DFT results

V₄C₂P in Cmcm, orthorhombic / r²SCAN / G 119 GPa / tensile modulus 308 GPa / Poisson's coefficient ν 0.30 / ρ 5.76 g/cm^3 / bulk modulus of elasticity 251 GPa / AU 0.69
yttrium nickel borocarbide in I4/mmm, tetragonal / BEEF-vdW / magnetic moment per atom 0.00 Bohr magnetons per atom
WScCa₂O₆ in P2₁/c, monoclinic / r2SCAN+U / rms vibrational amplitude of Ca in the a direction at 298 K 0.083 Å / rms displacement of Ca along the b axis at 298 K 0.082 Å / rms displacement of Ca along c at 298 K 0.086 Å / rms vibrational amplitude of Sc in the a direction at 298 K 0.062 Å / rms displacement of Sc along the b axis at 298 K 0.064 Å / rms displacement of Sc along c at 298 K 0.061 Å
Pd₂Te₃ in R3̄m, rhombohedral / r2SCAN+rVV10 / ρ 8.39 g/cm^3 / decomposition energy (negative if stable) 21 meV per atom / E_coh 3.62 eV/atom / D(EF) 0.35 per eV per atom
film of cobalt disilicide on indium arsenide (110) / r2SCAN with HSE06 band edges (remark: this method failed a lab check: a barrier's change between two contacts on one III–V crystal; this method failed a lab check: a barrier's change between two nitrides or other such compounds on Si or Ge) / n-type barrier height -0.410 eV / p-type barrier height 0.659 eV
YSc3Al4 in Pmma / r²SCAN / second-order elastic constant C44 69.1 GPa / second-order elastic constant C55 31.8 GPa / second-order elastic constant C66 80.3 GPa
Pnma barium bromide (001) on top of P4/nmm strontium hydride bromide (001) / r2SCAN+rVV10 / separation work 0.28 J/m^2 / shortest film–substrate distance 3.35 Å / interfacial dipole shift -0.21 eV
Ti2Mo in Pnma / r²SCAN / average QTAIM atomic volume of Ti 11.9 Å³ / average QTAIM atomic volume of Mo 25.3 Å³
MoGeSi in P4/nmm, tetragonal / r²SCAN / electric field gradient (EFG) Vzz at molybdenum nuclei -8.49 ×10²¹ V/m² / molybdenum electric field gradient (EFG) asymmetry parameter 0.00 / absolute value of the nuclear quadrupole coupling constant of molybdenum 4.51 MHz / highest zero-field quadrupole resonance frequency of the Mo nuclei 1.35 MHz / electric field gradient (EFG) Vzz at germanium nuclei -2.70 ×10²¹ V/m² / germanium electric field gradient (EFG) asymmetry parameter 0.00
Ca3Mg3Zn8 in Immm / r²SCAN / N_3d(EF) of Ca in states/(eV·Ca atom) 0.64 / N_3d(EF) of Zn in states/(eV·Zn atom) 0.005
Na2NbO3F in P4/nmm / HSE / theoretical band gap 3.23 eV
GaMg₂In₃Pd₆ in Cmmm, orthorhombic / GGA-PBEsol / incompressibility 130 GPa
SnNb3S6 in P6322 / PBEsol + SOC / highest phonon energy ħω_max 50 meV
AlTl₂F₅ in P4/mmm, tetragonal / r2SCAN+rVV10 / cell volume per atom 17.7 A^3/atom; vs experimental value: AlTl2F5 (Cmcm): volume 19.32 Å³/atom (diffraction)
VMo5Ge2 in P-4m2, on the lattice of TiMo5Ge2 / GGA-PBEsol / electronic DOS in a window of about ±0.2 eV centered on the Fermi energy 0.537 states/eV per atom
C₁₂H₃₆Cl₂MoP₄ in I4̄2m, tetragonal / r2SCAN+rVV10 / formation energy from the elements -0.27 eV/atom